r2SCAN gives AgNO3 (R3c) a high-frequency dielectric constant ε∞ (r2SCAN) of 3.53.
r2SCAN predicts that orthorhombic PbCl2 has a high-frequency dielectric constant ε∞ (r2SCAN) of 4.72. Measurements on it find an electronic permittivity of 4.5 (square of refractive index).
PBE gives tetragonal Li2PdH4 (I4/mmm) an ε(0) of 10.
PBE+U gives orthorhombic CrOCl (Pmmn) (remark: the magnetic order is undecided) a site magnetic moment (max.) of 2.51 μ_B, a μ_0M_s of 0.63 T and an energy by which FM order is favored over the best competing order of 0.0 meV per magnetic atom.
r2SCAN gives GaAsP2O8 (C2/c) a crystal density of 3.88 g/cm^3, a formation energy with respect to competing phases of 30 meV per atom and a cohesive energy per atom of 5.00 eV per atom.
r2SCAN predicts that monoclinic LiBH3 (C2/c) has a crystal density of 0.94 g/cm^3, a formation energy with respect to competing phases of 17 meV per atom and a cohesive energy per atom of 3.32 eV per atom.
r2SCAN+U fit to orders predicts that tetragonal KFeO2 (I-42d) has a spin-wave bandwidth (total-energy mapping method) of 127 meV, a Curie–Weiss temperature ΘCW from exchange parameters fitted to magnetic orderings of -1283 K, a magnon velocity vm by energy-mapping analysis of 38.2 km s⁻¹ and a mean-field Néel temperature T_N from energy mapping of 1227 K.
r2SCAN predicts that monoclinic KHgAu5S4 (P2/m) has a mean atomic volume of 31 Å^3/atom.
G₀W₀@HSE06 predicts that K3SeS2 (Immm) (start: HSE06) has a minimum direct energy gap Eg from HSE06-based G₀W₀ of 4.17 eV and a minimum direct gap minus fundamental gap (G0W0 on HSE06) of 0.05 eV.
r2SCAN+rVV10 gives Rb2CuRhBr6 (I4) a crystal density of 4.99 g/cm^3, a formation energy with respect to competing phases of 27 meV per atom and a cohesive energy per atom of 3.14 eV per atom.
r2SCAN predicts that monoclinic Cu2InCrS4 (Cm) has a mean atomic volume of 18 Å^3/atom.
r2SCAN+rVV10 predicts that tetragonal Rb2CaSnPo4 (I-42m) has a formation energy with respect to competing phases of 24 meV per atom.
r2SCAN gives tetragonal TiTaRhAl (P4mm) a lowest optical phonon frequency at Γ (imaginary shown as negative) of 112.7 1/cm.
r2SCAN+rVV10 predicts that rhombohedral Hg2AuSbF6 (R-3) has a magnetic moment per atom of 0.0 μB per atom.
GW (G₀W₀@PBE) gives rutile-type SiO2 (+2% [110] uniaxial strain, lateral dimensions fixed) a calculated electronic band gap of 7.9 eV. In experiments on unstrained SiO2 (P42/mnm), the optical gap is 8.75 eV (single crystal, 290 K, optical absorption threshold).
optB86b-vdW predicts that monoclinic Ta2ReSbS6 (C2/m) has a crystal density of 7.14 g/cm^3, a formation energy with respect to competing phases of 13 meV per atom and a Fermi-level density of states of 0.02 per eV per atom.